First-principles data

Ag<sub>2</sub>Zn<sub>5</sub>Al in Pbam (+3% biaxial strain in the (010) plane) was studied in r²SCAN-L, where its electronic density of states near the Fermi level (within about 0.4 eV) equals 0.295 states/eV per atom.

Within r²SCAN+rVV10, LaBiSe in I4/mmm is found to have a main component V<sub>zz</sub> of the EFG tensor at Bi of -92.2 ×10²¹ V/m², an EFG asymmetry parameter η at the Bi site of 0.19, a magnitude of C<sub>Q</sub>(Bi) of 941 MHz, a highest Bi NQR frequency of 156 MHz, a main component V<sub>zz</sub> of the EFG tensor at Se of -6.29 ×10²¹ V/m² and an EFG asymmetry parameter η at the Se site of 0.00.

Within PBEsol+DMFT, TaMoAs<sub>2</sub> in Imm2 (+2% biaxial strain in the (100) plane) is found to have a largest long-lived d-shell local moment in the paramagnetic state of 0.081 μ_B, a maximum instantaneous local moment of a d shell of 1.759 μ_B and a quasiparticle mass enhancement 1/Z of 1.061.

Within r2SCAN, In<sub>4</sub>GeSb<sub>2</sub>Se in I-42m (on the lattice of In4GeSb2Te) is found to have a lowest zone-center optical phonon frequency (negative if imaginary) of 45.25 cm⁻¹.

YNiC in P42/mmc was studied in r2SCAN, where its average Bader charge of Y equals 1.82 e, its average Bader charge of Ni equals -0.19 e and its average Bader charge of C equals -1.64 e.

Within r2SCAN, kalsilite KAlSiO<sub>4</sub> in P31c is found to have a cell volume per atom of 14 Å3/atom. In experiments on it, the volume is 14.32 Å³/atom (diffraction).

The (10-1) facet of monoclinic TaS<sub>3</sub> in P2<sub>1</sub>/m (terminated by S over 2 S) was studied in r²SCAN+rVV10, where its surface energy γ equals 0.2 J m-2.

C<sub>7</sub>H<sub>5</sub>MnNO<sub>5</sub> in P2<sub>1</sub>/c was studied in r²SCAN+rVV10, where its average atomic basin volume of nitrogen from Bader analysis equals 13.0 Å3, its average atomic basin volume of hydrogen from Bader analysis equals 4.3 Å3, its average atomic basin volume of manganese from Bader analysis equals 10.2 Å3, its average atomic basin volume of carbon from Bader analysis equals 8.2 Å3 and its average atomic basin volume of oxygen from Bader analysis equals 15.7 Å3.